Computed values

orthorhombic CdHgSe2 (Pmn21); r²SCAN (remark: doubtful: the gap is so narrow that the bands may be crossed or inverted); calculated direct band gap 0.125 eV
CsIn3Cl8 (P-3m1); r²SCAN+rVV10 shifted to the HSE06 gap; long-wavelength index of refraction 1.65; high-frequency dielectric constant 2.73; refractive index at 589 nm 1.70; birefringence Δn at long wavelengths 0.057; birefringence (λ = 589 nm) 0.071; ν_d 18
orthorhombic VSb2O5 (Pnma), (001) face, terminated by a half layer of O, with a half layer of Sb, a half layer of V, a half layer of O, a half layer of O, O, a half layer of O, a half layer of V, a half layer of Sb, 2 Sb, V, 2 O, a half layer of O and 4 O beneath, from the bulk band edges; r²SCAN+U; CBM depth below vacuum 3.09 eV
rhombohedral BaZrP2 (R-3m); r²SCAN; enthalpy of formation -1.36 eV per atom
triclinic AgNbS3 (P-1); r²SCAN+rVV10; rigidity modulus 19.8 GPa; Young modulus 51.8 GPa; Poisson's ratio 0.31; ρ 5.19 g/cm³; bulk modulus under hydrostatic loading 35.6 GPa; Ranganathan–Ostoja-Starzewski anisotropy index 5.4
trigonal AgCu(BF4)2 (P-3m1), hole carriers; r²SCAN+SOC (remark: The undoped crystal's own electrons and holes change the coefficient by 10 μV/K or more up to 10¹⁹ per cm³ at 600 K and up to 10²⁰ at 900 K, and the second set's often at heavier doping and lower temperature too. Those values, of which some even have their sign reversed, hang on the gap, and on giving electrons and holes the same relaxation time. r2SCAN usually makes a gap too narrow. HSE06 gives these bands a gap of 3.28 eV; The holes are so heavy that they may hop rather than move in bands, which the calculation assumes); maximum PF/τ at 300 K 0.14 ×10¹⁰ W/(m K² s); maximum PF/τ at 600 K 0.078 ×10¹⁰ W/(m K² s); maximum PF/τ at 900 K 0.063 ×10¹⁰ W/(m K² s)
triclinic Ca6Pd3PtO12 (P-1); r²SCAN; bulk modulus B 115 GPa
cubic Ra2FeThO6 (Fm-3m); r²SCAN+U; saturation magnetization 0.30 T; spin polarization of the density of states at the Fermi level 100 %
farringtonite-type Co3(PO4)2 (P21/c); r²SCAN+U; RMS atomic displacement (O, a axis, 298 K) 0.098 Å; RMS atomic displacement (O, b axis, 298 K) 0.089 Å; rms thermal displacement of O atoms parallel to c at 298 K 0.099 Å
tetragonal CsCuO (I41/acd); r²SCAN+U; volume 24.0 Å³/atom [observed: CsCuO (Ama2): volume = 25.60 Å³/atom (diffraction)]
monoclinic BaMn2O4 (P21/m), T = 600 K; r²SCAN+U; lattice thermal conductivity κ_L of an individual 100 nm crystallite along the a axis 5.3 W m-1 K-1; single-grain lattice thermal conductivity κ_l (b axis, 100 nm grain) 1.7 W m-1 K-1; κ_L along c in a single 100 nm grain 1.5 W m-1 K-1
monoclinic NaCr2MoF8 (C2/m); r²SCAN+SOC; Mo orbital magnetic moment (spin quantization axis along b) -0.073 μ_B
orthorhombic MgCdSb4 (F222), temperature: 300, bands: hse06, carriers: holes, doping: 19; strained cells' levels (r²SCAN, without spin-orbit coupling); deformation potential constant for holes 1.2 eV
Hf2MnCo3 (R-3m); PET-OMat-S (machine-learned potential) (remark: without LO-TO splitting); maximum zone-center phonon frequency (no LO-TO splitting) 318 cm^-1
monoclinic LaTaO4(100) with a cubic SrTiO3(110) overlayer; r²SCAN+rVV10 with HSE06 band edges; hole barrier from SrTiO3 into LaTaO4 0.110 eV; electron barrier from LaTaO4 into SrTiO3 -1.55 eV
rhombohedral YSb3Te6 (R3m); r²SCAN+D4 with independent particles and HSE06's gap; difference in optical absorption threshold between polarizations 0.02 eV; photovoltaic efficiency limit for an absorber thickness of 500 nm 22.7 %; independent-particle electronic dielectric constant 25.34; absorption coefficient at 589 nm 70.79 per μm
tetragonal Mg5Pd4Ag (P4/mmm); r²SCAN; absorptive part of the interband relative permittivity at 3 eV 5.8; absorptive part of the interband relative permittivity at 5 eV 3.8
hexagonal CaNi2Zn3 (P6/mmm); r²SCAN; rigidity modulus 40 GPa; Young modulus 105 GPa
Rb6InBi3 (P21/m); r²SCAN+rVV10; Bi 6s-band center vs. VBM (occupied states) -9.70 eV; number of electrons in occupied 6p states per Bi atom 4.3; Bi 6p-band center vs. VBM (occupied states) -0.89 eV
tetragonal V2CoB2 (P4/mbm); r²SCAN; average net Bader charge per V atom 1.22 e; average net Bader charge per Co atom -0.25 e; average net Bader charge per B atom -1.09 e
tetragonal HfRhIr2 (P4/mmm), 193Ir Mössbauer effect; r²SCAN; chemical isomer shift of Ir relative to iridium metal 0.75 mm/s
rhombohedral In3Zr3TiSe8 (R-3m); r²SCAN+rVV10; ρ 5.67 g/cm³
orthorhombic Pd2PtAg5 (Immm); r²SCAN; volume 16.5 Å³/atom
monoclinic Sr2PdCu (P21/m); r²SCAN; Re(ε) at 633 nm -5.4; imaginary permittivity ε″ at 633 nm 12